First-principles data

| crystal | symmetry | functional | remark | result | measured |
|---|---|---|---|---|---|
| orthorhombic NbW | No. 67 | r2SCAN | - | density 13.65 g/cm³; average distance from each atom to its closest neighbor 2.749 Å; lattice constant a 3.212 Å; lattice parameter b 4.574 Å; lattice parameter c 9.168 Å; Nb-site bond length averaged over the 8 nearest neighbours 2.822 Å | - |
| monoclinic Ag₄P₁₂Zn | No. 4 | r2SCAN | - | density 4.46 g/cm³; cohesive energy E_c 3.23 eV atom⁻¹ | - |
| Cu5TeS4 | R3m | r2SCAN+rVV10 | - | density 5.30 g/cm³; decomposition energy (negative if stable) 21 meV atom⁻¹; cohesive energy E_c 3.78 eV atom⁻¹; Fermi-level density of states 0.51 per eV per atom | - |
| a-As₄₅Se₃₅S₂₀ (at.%) | - | r2SCAN+rVV10 | a learned potential made the glass | density 4.02 g/cm³ | - |
| hexagonal BaPt₃Zn₂ | No. 191 | optB86b-vdW | - | density 12.57 g/cm³; decomposition energy (negative if stable) -66 meV atom⁻¹; Fermi-level density of states 0.32 per eV per atom | - |
| monoclinic Nb₂Te₆Zr | No. 12 | r2SCAN+rVV10 | - | density 6.85 g/cm³; decomposition energy (negative if stable) 58 meV atom⁻¹; cohesive energy E_c 4.50 eV atom⁻¹; Fermi-level density of states 0.27 per eV per atom | - |
| TiPdIn | P63/mmc | r2SCAN | - | density 8.57 g/cm³ | - |
| tetragonal AgGaTe₄Zn₂ | No. 121 | r2SCAN | - | density 5.741 g/cm³; average distance from each atom to its closest neighbor 2.658 Å; lattice constant a 6.232 Å; lattice parameter c 12.19 Å; Zn-site bond length averaged over the 4 nearest neighbours 2.659 Å | - |
| orthorhombic CoCu₃Mg₄ | No. 25 | r2SCAN | - | density 4.57 g/cm³; decomposition energy (negative if stable) 153 meV atom⁻¹; cohesive energy E_c 2.84 eV atom⁻¹; Fermi-level density of states 0.35 per eV per atom | - |
| hexagonal C₃HfW₂ | No. 194 | r2SCAN | - | density 14.75 g/cm³; decomposition energy (negative if stable) 41 meV atom⁻¹; cohesive energy E_c 7.96 eV atom⁻¹; Fermi-level density of states 0.09 per eV per atom | - |
| L12-ordered Fe₃Pt | - | PBEsol | - | density 12.15 g/cm³; average distance from each atom to its closest neighbor 2.597 Å; lattice constant a 3.673 Å; Pt-site bond length averaged over the 8 nearest neighbours 2.597 Å | a = 3.727 Å |
| orthorhombic B₅Sc₃Si | No. 38 | r2SCAN+rVV10 | - | density 3.64 g/cm³; decomposition energy (negative if stable) 30 meV atom⁻¹; cohesive energy E_c 6.26 eV atom⁻¹; Fermi-level density of states 0.26 per eV per atom | - |